Computed values

DFT (r2SCAN) predicts that Al2TiO5 (C2/m) has an E_form of -3.14 eV/atom. In experiments on Al2TiO5 (Cmcm), the formation enthalpy is -2607 kJ/mol (298 K).
DFT (PBEsol) gives V6C3N2 (C2/m) a lowest optical-branch frequency at the BZ center (negative for an imaginary mode) of 211.4 1/cm, a total EPC strength λ of 0.508 and a mean free path l_e of conduction electrons at 300 K of 3.660 nm.
DFT (r2SCAN) predicts that AgSeF6 (Fm-3m) has an unscreened free-carrier plasma energy ħω_p of 2.68 eV, a lowest plasmon energy ħω_pl of 1.11 eV, an interband threshold energy E_ib of 1.17 eV, an optical transparency window width ΔE above the plasmon of 0.07 eV, a plasmonic quality factor −ε_1/ε_2 at 633 nm of 4.4 and a solar absorptance of an opaque sample of 60 %.
r2SCAN with HSE06's shift gives non-crystalline (HfO2)0.389(SrO)0.256(ZrO2)0.244(Al2O3)0.111 (remark: a learned potential made the glass) a computed E_g (Tauc) of 5.506 eV and an optical constant n at 633 nm of 1.943.
DFT (r2SCAN) predicts that Ga40Mo8C (R-3) has an E_form of -0.05 eV/atom.
DFT (r2SCAN) gives fluorite calcium fluoride a high-frequency dielectric constant of 2.19, a vibrational part of the static dielectric constant of 5.02, a refractive index of 1.48, an optical anisotropy Δn of 0.000, a sub-bandgap reflectance of 0.038 and a clamped-ion polarisability of 2.73 Å³ per formula unit. In the lab, it shows an electronic permittivity of 2.05 and a refractive index of 1.434 (at 589 nm). In the lab, CaF2 (Fm-3m) shows a size of the birefringence of 0.0025 (evaporated film, from columnar microstructure, optic axis normal to film).
r2SCAN+rVV10 gives BiSrAs (Cmcm) a reflection dip wavelength λ_dip of 400 nm and a dip reflectance of 31 %.
r2SCAN+rVV10 predicts that C24H38Cu4I6N4O4 (P-1) has a shear modulus μ of 6.2 GPa, a modulus of elasticity in tension of 16.0 GPa, a transverse contraction ratio of 0.30, a mass per unit volume of 2.70 g/cm³, a hydrostatic bulk modulus of 12.6 GPa and a universal anisotropy factor A_U of 3.4.
DFT (r2SCAN) predicts that RhNbSb (F-43m) has a pressure shift rate of the highest-frequency vibrational mode of 2.8 cm-1/GPa, a Grüneisen constant of the highest-frequency vibration of 2.21, a minimum Grüneisen coefficient of vibrational modes with wavenumbers of at least 50 cm-1 of 2.01 and a modulus of volume elasticity of 163 GPa.
DFT (r2SCAN) gives rubidium hydrogen sulfate (Pc) an average Bader volume of Rb of 26.3 Å³, an average Bader volume of H of 1.4 Å³, an average Bader volume of S of 3.7 Å³ and an average Bader volume of O of 17.6 Å³.
DFT (r2SCAN) predicts that a neutral Ti vacancy defect in Sn7Ti3O20 (Cmmm) (site 4l at 0 0.5 0.3, Ti-rich) has a ΔM_tot of 0.0 μ_B.
DFT (PBEsol) predicts that PbCaSr2Te4 (P2/m) (+1.5% uniaxial strain along [001]) has a lowest optical-branch frequency at the BZ center (negative for an imaginary mode) of 39.64 1/cm, an ε_∞ (isotropic average) of 8.142 and a directionally averaged long-wavelength refractive index of 2.853.
r2SCAN+U predicts that Fe4CaBaO7 (Cc) has a mass per unit volume of 4.67 g/cm³.
r2SCAN+rVV10 predicts that Sr3Y3ScTe8 (R-3m) has a principal EFG component V_zz at the Sc site of -0.35 ×10²¹ V/m², a η_Q(Sc) of 0.00, a Sc quadrupolar coupling constant C_Q (absolute value) of 1.88 MHz and a highest NQR transition frequency for Sc of 0.403 MHz.
DFT (r2SCAN) predicts that LaRh2GaGe (I4mm) has an interband imaginary permittivity ε″ at 3 eV of 9.2 and an interband imaginary permittivity ε″ at 5 eV of 8.8.
DFT (r2SCAN) predicts that Ga4Co2Hf3 (P-6) has a total magnetic moment per atom of 0.00 Bohr magnetons per atom.
DFT (r2SCAN) gives Hf5Si3 (P63/mcm) a (s11 + s12) at T = 0 K of 2.69 1/TPa, an elastic compliance S13 at 0 K of -0.57 1/TPa and an elastic compliance S33 at 0 K of 3.81 1/TPa.
DFT (PBEsol) predicts that GaMn3 (Pm-3m) has a DOS within ~0.4 eV of E_F of 1.354 states/eV per atom, a spin polarisation near the Fermi level of 44.08 %, a largest single-site spin moment (m_max) of 1.432 μ_B, a magnetocrystalline anisotropy energy (MAE, easy axis positive) of 0.000 meV per atom, a magnetocrystalline anisotropy energy density (positive for an easy axis) of 0.000 MJ/m³ and an orbital moment m_orb of the most strongly magnetic element of 0.008 μ_B. Measurements on GaMn3 (D0_22, I4/mmm) find a magnetic anisotropy constant of 1 MJ/m³ (298 K). Measurements on GaMn3 (I4/mmm) find an ordered moment of 2 μB (powder, for Mn, neutron diffraction).
hybrid DFT (HSE06) gives VBaSbO6 (P-31c) a computed minimum vertical gap between the valence and conduction bands of 3.15 eV, a computed band gap with SOC of 3.14 eV and a computed smallest direct gap including spin–orbit coupling (SOC) of 3.14 eV.
r2SCAN+rVV10 gives Sn2BaP2 (R-3m) a mass per unit volume of 5.30 g/cm³, a cohesive energy of 3.86 eV/atom and a DOS at E_F of 0.014 per eV per atom.
r2SCAN+rVV10 predicts that non-crystalline Si0.53Al0.47O0.706N0.706 (remark: a learned potential made the glass) has a mass density ρ_m of 2.969 g/cm³, a modulus of elasticity in tension of 176.725 GPa, an average cation coordination of 4.150, an average bond length of 1.769 Å and a formation energy per atom of -2.064 eV/atom.
r2SCAN+U+rVV10 shifted to the HSE06 gap gives MoCu2RbBr8 (P-1) a computed onset energy in excess of the band gap E_g of 0.06 eV, a direct absorption onset at α = 10 μm⁻¹ of 1.66 eV, an absorption coefficient at 589 nm from direct transitions of 5.4 per μm and a photovoltaic efficiency limit of a 0.5 μm film from direct optical transitions of 30.8 %.
DFT (r2SCAN) gives IrCuSn4 (I4/mcm) an interband imaginary permittivity ε″ at 3 eV of 24 and an interband imaginary permittivity ε″ at 5 eV of 12.
MACE-MPA-0 (machine-learned potential) gives Ni4SrBa (Immm) a lowest optical-branch frequency at the BZ center (negative for an imaginary mode) of 73.18 1/cm.
DFT (r2SCAN) predicts that Ni8GeSi2 (Immm) has an energy width ΔE of the hyperbolic window of 0.00 eV and an interband ε_2 averaged over 800–2500 nm of 51.
DFT (r2SCAN) gives the (11-1) AlZn4Cd11PTe15 surface (Cm) a specific surface energy of 0.27 J/m².
DFT (r2SCAN) gives Ni5Zn (Cmmm) a Fermi-level density of states of 0.96 per eV per atom.
DFT (r2SCAN) predicts that TaZr2Mg3N6 (C2/m) has a computed energy gap of 0.00 eV.
MGGAC predicts that Al2TeSe4 (I4/m) has a hole effective mass (harmonic mean over directions) of 1.099 m_0.
DFT (r2SCAN) gives Hg2AgPO4 (Pbam) an average Bader volume of Ag of 19.5 Å³, an average Bader volume of Hg of 22.5 Å³, an average Bader volume of P of 2.9 Å³ and an average Bader volume of O of 14.5 Å³.
rSCAN gives InB3N4 (Cm) (remark: doubtful: it includes the strain energy of another functional's geometry) an E_form of -0.80 eV/atom.
DFT (r2SCAN) predicts that V2La2N5 (P1) has a computed energy gap of 0.43 eV.